Sc4ZrIn2 (P-1) / r2SCAN meta-GGA / largest spin moment within a sphere 0.25 μB
LiIn (Fd-3m) / revPBE+D3 / volume 18.8 Å³/atom [experimental value: volume = 19.53 Å³/atom (diffraction)]
Hf3NiRh2Ga3 (P-62m) / r2SCAN meta-GGA / electrons per atom (filled shells, Ga 4s) 1.1 / band centre from the Fermi level (filled shells, Ga 4s) -6.89 eV / electrons per atom (filled shells, Ga 4p) 2.4 / band centre from the Fermi level (filled shells, Ga 4p) -3.03 eV
NiCuAs (P4/nmm) / r2SCAN meta-GGA / formation energy -0.13 eV/atom
Sr4In2N (I41/amd) / r2SCAN meta-GGA / quadrupole coupling size (N) 0.329 MHz / highest NQR line (N) 0.247 MHz
Co2HfSi2 (I4/mmm), -0.75% isotropic strain within the (100) plane / DFT (PBEsol) (remark: without LO-TO splitting) / highest zone-center phonon 543 cm-1
Zn13Al16 (I-43m) / r2SCAN meta-GGA / interband ε2 (0.5 eV) 315 / interband ε2 (0.75 eV) 187 / interband ε2 (1 eV) 124 / interband ε2 (1.25 eV) 80 / interband ε2 (1.5 eV) 54 / interband ε2 (2 eV) 25
NaLiFe2P2 (P4mm) / r2SCAN meta-GGA / largest spin moment within a sphere 2.54 μB
FePtSbO6 (P-31c) / r2SCAN+U / Neel temperature 50 K / mean field temperature 64 K / Curie Weiss temperature -75 K / magnon bandwidth 7.1 meV / fastest magnon speed 4.7 km/s / slowest magnon speed 3.4 km/s
RbDyO2(10-14) [R-3m] grown on Si(110) [Fd-3m], coincidence cell 3 / r2SCAN+rVV10 / work of separation 0.964 J/m² / shortest distance across 1.62 Å / interface dipole -2.39 eV
YGe2 (Cm) / r2SCAN meta-GGA / shear modulus 44.4 GPa / Young's modulus 111 GPa / Poisson ratio 0.25 / density 5.96 g/cm³ / hydrostatic bulk modulus 72.7 GPa / universal anisotropy index 0.72
HgGa4Sb4Te (R3m), Mg atom occupying a Ga lattice site, Wyckoff position 3a at (0, 0, 0.2), chemical potentials most favourable to the defect / r2SCAN+rVV10 with HSE06 band edges / formation energy with Fermi level in mid gap 1.17 eV
Tl2Ni2O7 (Fd-3m) / r2SCAN meta-GGA / magnetic moment 0.00 μB/atom
LiFe3Pt2O9 (P63/mcm) / r2SCAN+U, by a search for non-collinear orders / net moment with spins free to turn 0.00 μB per formula unit
MgTaNbO6 (P21212) / r2SCAN meta-GGA / gap slope with pressure 9.5 meV/GPa / computed gap slope with log volume -1.45 eV / computed least direct gap slope with log volume -1.45 eV / hydrostatic bulk modulus 152 GPa
Sr3ZnPtO6 (R-3c), Co atom occupying a Zn lattice site / HSE06 hybrid DFT / transition level above valence band (+1/0) 0.46 eV / transition level below conduction band (+1/0) 3.93 eV / transition level above valence band (0/-1) 3.77 eV / transition level below conduction band (0/-1) 0.62 eV
CaYTeSe (R3m) / PET-OMat-S (machine-learned potential) / elastic constant C44 43.25 GPa / Poisson's ratio (Hill average) 0.259 / longitudinal speed of sound in a polycrystal 4.288 km/s / transverse speed of sound in a polycrystal 2.445 km/s / elastic Debye temperature 267.3 K
FeSnN2 (Pna21) / r2SCAN meta-GGA / largest atomic moment 3.14 μB / magnetisation 0.00 T / size of the spin polarisation at Fermi level 0.00 % / lead of parallel spins over the best other order -127 meV per magnetic atom
CdMgS2 (Pmn21) / r2SCAN meta-GGA (remark: without LO-TO splitting) / highest zone-center phonon 352 cm-1
RbUReO6 (Imm2) / r2SCAN+U shifted to the HSE06 gap / refractive index at long wavelengths 3.38 / electronic permittivity 11.4 / birefringence at long wavelengths 2.322 / birefringence at 589 nm 2.164 / onset of direct absorption at 1 per μm 1.02 eV
ZnBeTe2 (Cm) / r2SCAN+rVV10 and r2SCAN / elastic constant (C44) 38.1 GPa / elastic constant (C55) 33.5 GPa / elastic constant (C66) 25.7 GPa / elastic constant (C15) 3.1 GPa / elastic constant (C25) 7.4 GPa / elastic constant (C35) -11.0 GPa
V2Ir3Al (P4/mmm) / mBEEF / volume 13.3 Å³/atom
Ba3PdIn (C2/m) / r2SCAN meta-GGA (remark: metallic, and in good metals electrons carry most of the heat) / bulk over shear modulus 2.29 / longitudinal sound speed 2.43 km/s / transverse sound speed 1.28 km/s / mean sound speed 1.43 km/s / Debye temperature 123 K / minimum lattice thermal conductivity 0.23 W/(m K)
CoB (Pnma) / r2SCAN meta-GGA / plasmonic quality −ε1/ε2 at 633 nm 0.08 / sunlight absorbed by an opaque piece 41 % / daylight through a 10 nm film 20 % / width of hyperbolic range 0.00 eV / mean interband ε2 from 800 to 2500 nm 42